First-principles data

Ba3SSe2 (space group Immm) was studied in PET-OMAD-S (machine-learned potential), where its frequency of the lowest Γ-point optical mode (negative values denote imaginary frequencies) equals 65.58 cm⁻¹, its mean linear thermal expansivity at 300 K equals 14.81 ppm/°C, its heat-capacity-weighted average of the mode Grüneisen parameters at 300 K equals 1.497, its C_p(300 K) equals 149.22 J/(mol K) and its S_298.15 equals 269.22 J/(mol K).
V₃Cu (space group Cmmm, orthorhombic) was studied in DFT-r2SCAN, where its frequency of the lowest Γ-point optical mode (negative values denote imaginary frequencies) equals 94.74 cm⁻¹, its mean linear thermal expansivity at 300 K equals 8.903 ppm/°C, its heat-capacity-weighted average of the mode Grüneisen parameters at 300 K equals 1.618, its C_p(300 K) equals 95.08 J/(mol K) and its S_298.15 equals 111.96 J/(mol K).
Within DFT-r2SCAN, AlGa2N3 (space group Imm2) is found to have a frequency of the lowest Γ-point optical mode (negative values denote imaginary frequencies) of 181.4 cm⁻¹, a mean linear thermal expansivity at 300 K of 3.336 ppm/°C, a heat-capacity-weighted average of the mode Grüneisen parameters at 300 K of 0.811, a C_p(300 K) of 99.90 J/(mol K) and a S_298.15 of 83.34 J/(mol K).
TiCoCuAl (space group Pmmm, orthorhombic) was studied in DFT-PBEsol, where its frequency of the lowest Γ-point optical mode (negative values denote imaginary frequencies) equals 100.6 cm⁻¹, its mean linear thermal expansivity at 300 K equals 11.38 ppm/°C, its heat-capacity-weighted average of the mode Grüneisen parameters at 300 K equals 1.860, its C_p(300 K) equals 95.12 J/(mol K) and its S_298.15 equals 116.76 J/(mol K).
Nb3Mo5 (space group Im-3m) was studied in DFT-r2SCAN, where its frequency of the lowest Γ-point optical mode (negative values denote imaginary frequencies) equals 156.5 cm⁻¹, its mean linear thermal expansivity at 300 K equals 5.111 ppm/°C, its heat-capacity-weighted average of the mode Grüneisen parameters at 300 K equals 1.537, its C_p(300 K) equals 189.36 J/(mol K) and its S_298.15 equals 230.24 J/(mol K).
Within DFT-PBEsol, Mg₃CaO₄ (space group Pmmm, orthorhombic) is found to have a frequency of the lowest Γ-point optical mode (negative values denote imaginary frequencies) of 156.6 cm⁻¹, a mean linear thermal expansivity at 300 K of 12.58 ppm/°C, a heat-capacity-weighted average of the mode Grüneisen parameters at 300 K of 1.757, a C_p(300 K) of 160.16 J/(mol K) and a S_298.15 of 133.60 J/(mol K).
Within PET-OMAD-S (machine-learned potential), CuInSe₂ (copper indium selenide) (space group R3m, rhombohedral) is found to have a frequency of the lowest Γ-point optical mode (negative values denote imaginary frequencies) of 31.87 cm⁻¹, a mean linear thermal expansivity at 300 K of 8.144 ppm/°C, a heat-capacity-weighted average of the mode Grüneisen parameters at 300 K of 0.819, a C_p(300 K) of 96.40 J/(mol K) and a S_298.15 of 162.72 J/(mol K). Experimentally, CuInSe2 (I-42d) has a linear thermal expansion coefficient of 6.6 10⁻⁶/K and a standard entropy of 158.2 J/(mol K) (298.15 K, adiabatic calorimetry).
Within DFT-PBEsol, AgAlTe₂ (silver aluminum ditelluride) (space group P4̄m2, tetragonal) is found to have a frequency of the lowest Γ-point optical mode (negative values denote imaginary frequencies) of 39.26 cm⁻¹, a mean linear thermal expansivity at 300 K of 4.950 ppm/°C, a heat-capacity-weighted average of the mode Grüneisen parameters at 300 K of 0.569, a C_p(300 K) of 94.84 J/(mol K) and a S_298.15 of 166.68 J/(mol K).